DFT results

| Formula | Symmetry | Case | Theory | Remark | Result | observed |
|---|---|---|---|---|---|---|
| Hf$_3$Ca$_2$O$_8$ | C2/m | +0.75% [100]/[010] shear strain | TPSSh | - | calculated minimum direct energy gap 5.411 eV | - |
| Zn4HgS2Te3 | Cm | - | HSE06 hybrid DFT | - | calculated minimum direct energy gap 1.528 eV | - |
| AgCuAsO$_3$ | Pc | - | HSE06 hybrid DFT | - | calculated minimum direct energy gap 2.612 eV | - |
| CsTlCd2Sb2 | P-3m1 | on the lattice of CsTlZn2Sb2 | r2SCAN meta-GGA | doubtful: the gap is so narrow that the bands may be crossed or inverted | calculated minimum direct energy gap 0.879 eV | - |
| ordered Mg$_{0.5}$Cd$_{0.5}$O | R$\bar{3}$m | -1% isotropic strain within the (0001) plane | HSE06 hybrid DFT | - | calculated minimum direct energy gap 3.432 eV; ΔE vs. the undeformed cell 2.298 meV atom⁻¹; half-trace of the in-plane stress tensor (compression negative) -3.043 GPa | - |
| TaCsCl$_6$ | R$\bar{3}$ | - | HSE06 hybrid DFT | - | calculated minimum direct energy gap 3.687 eV | - |
| ordered Ge$_{1.5}$Si$_{1.5}$C | Pmm2 | at p = 6 GPa | HSE06 hybrid DFT | doubtful | calculated minimum direct energy gap 0.329 eV | - |
| MgTe | R-3m | +1% uniaxial strain along [11-20] | rVV10 | - | calculated minimum direct energy gap 1.739 eV | unstrained MgTe (zincblende, F-43m): band gap 3.4 eV (direct, low temperature) |
| ordered ZnGa$_{1.5}$Al$_{0.5}$O$_4$ | R$\bar{3}$m | +5.4% [1$\bar{1}$00]/[0001] shear strain | r2SCAN meta-GGA | - | calculated minimum direct energy gap 3.528 eV | - |
| Ta$_2$O$_5$ | Pbam | - | DFT (PBEsol) | - | calculated minimum direct energy gap 2.939 eV | Ta2O5 (Amm2): band gap 4.0 eV (powder, diffuse reflectance) |
| Ba$_2$CN$_2$I$_2$(010) surface | C2/m | 7.1 Å thin film | HISS | - | calculated minimum direct energy gap 4.486 eV | - |
| K$_3$ClBr$_2$ | P$\bar{3}$m1 | - | vdW-DF3-opt2 | - | calculated minimum direct energy gap 4.391 eV | - |
| SnSe | P6$_3$mc | - | optPBE-vdW | doubtful: the gap is so narrow that the bands may be crossed or inverted | calculated minimum direct energy gap 0.093 eV | SnSe (Pnma): smallest direct gap 1.3 eV |
| RhGaLi$_2$O$_4$ | P2/m | - | N12 | - | calculated minimum direct energy gap 1.533 eV | - |
| ordered Cd$_{0.2}$Zn$_{0.8}$S$_{0.4}$Te$_{0.6}$ | Cm | - | HSE06 hybrid DFT | - | calculated minimum direct energy gap 1.869 eV | - |
| ordered Al$_{0.5}$In$_{0.5}$P$_{0.5}$Sb$_{0.5}$ | Pm | - | PBEsol+D3(BJ) | doubtful: the gap is so narrow that the bands may be crossed or inverted | calculated minimum direct energy gap 0.119 eV | - |